Values from experiment

Experiment gives NdBa2NbO6 (Fm-3m, 40 atoms per cell) a cell volume V of 617.6 Å³.
Experiments find that CeAs (B1, Fm-3m, Z = 4) has a cell volume V of 224.9 Å³.
Experiment gives Ti2Co21B6 (Fm-3m, Z = 4, 298 K) a cell volume V of 1170 Å³.
Experiment gives Tl2CuH12S2O14 (P21/c, 62 atoms per cell, diffraction) a cell volume V of 688.1 Å³.